First-principles data

## GaAu₂Mg₃Y₃ (P6̄2m, hexagonal)
DFT (r2SCAN) results
average net Bader charge per Y atom: 1.63 e
average net Bader charge per Mg atom: 1.36 e
average net Bader charge per Au atom: -2.91 e
average net Bader charge per Ga atom: -3.16 e

## Tl2TeI6 (P21/c)
r2SCAN with spin–orbit coupling results
band gap Eg including spin-orbit coupling (r2SCAN): 1.49 eV
experiment: optical gap 1.47 eV (optical)

## ordered YTe₀.₂₅Se₀.₇₅At (Cm, monoclinic)
r2SCAN+D3(BJ) results
formation energy: -1.82 eV atom⁻¹

## CrP (chromium(III) phosphide) (Pnma, orthorhombic)
DFT (r2SCAN) results
Vzz(Cr): -2.06 ×10²¹ V/m²
electric field gradient asymmetry η at the chromium nucleus: 0.53
magnitude of the Cr quadrupole coupling constant: 7.45 MHz
highest Cr NQR frequency: 3.90 MHz
Vzz(P): -2.38 ×10²¹ V/m²
electric field gradient asymmetry η at the phosphorus nucleus: 0.46

## In7N3Sb2As2 (P1), at 2 GPa
DFT (r2SCAN) results
volume: 22.7 Å³ per atom

## a-(Al₂O₃)₀.₂₄₂(SnO₂)₀.₃₉₈(ZnO)₀.₃₆
r2SCAN+rVV10 results
remark: a learned potential made the glass
high-frequency dielectric constant ε∞: 3.56
zero-frequency dielectric constant: 11.5

## TiSi₁₅C₁₆ (P3m1, trigonal)
hybrid DFT (HSE06) results
formation energy: -0.24 eV atom⁻¹

## Mo₂GaC (0001) [P6₃/mmc] grown on Si₃Ge (112) [P4̄m2] [diamond structure (110)]
r2SCAN+rVV10 results
d_min (film–substrate): 2.46 Å
interface dipole (ID): -0.0392 eV

## Cu5V2O10 (P21/c)
r2SCAN shifted to the HSE06 gap results
long-wavelength limit of the optical refractive index n∞: 2.25
high-frequency relative permittivity: 5.07
refractive index n (λ = 589 nm): 2.38
optical birefringence (λ → ∞): 0.129
Δn at 589 nm: 0.138
Abbe number Vd: 11

## AgCaSb (P6₃mc, hexagonal)
PET-OMAD-S (machine-learned potential) results
modulus of rigidity (Hill average): 32.16 GPa
aggregate Young's modulus Y (VRH): 81.00 GPa
elastic modulus C11: 109.9 GPa
elastic modulus C12: 56.48 GPa
elastic modulus C13: 25.86 GPa
elastic modulus C33: 83.27 GPa

## YTiₓV₁₋ₓO₃ (x = 0.5) (Pnma, orthorhombic), randomly mixed alloy
r2SCAN+U results
volume: 11.5 Å³ per atom

## PuCaNa₂Cl₈ (P2/m, monoclinic)
r2SCAN+rVV10 results
electron DOS effective mass: 10 mₑ
conduction band effective density of states Nc at room temperature: 8.4e+20 per cm³
energy offset of the next same-spin conduction band: 0.06 eV
separation between the spin-up and spin-down conduction band minima: 1.10 eV
effective hole mass: 16 mₑ
hole DOS effective mass: 8.0 mₑ

## AgNi₄La₂P₃ (P4̄m2, tetragonal)
DFT (r2SCAN) results
shear elastic modulus: 42.5 GPa
Young's modulus E: 115 GPa
Poisson's ratio: 0.36
ρ: 7.39 g/cm3
bulk modulus B: 136 GPa
AU: 0.06

## AlPtRuSc (F4̄3m, cubic)
DFT (r2SCAN) results
electronic density of states at the Fermi level N(EF): 0.081 per eV per atom

## BiIn₂La₈ (C2/m, monoclinic)
DFT (r2SCAN) results
shear elastic modulus: 18.9 GPa
Young's modulus E: 48.4 GPa
Poisson's ratio: 0.28
ρ: 7.00 g/cm3
bulk modulus B: 36.4 GPa
AU: 0.41

## HoIr3B2 (P6/mmm)
DFT (r2SCAN) results
electronic density of states at the Fermi level N(EF): 0.28 per eV per atom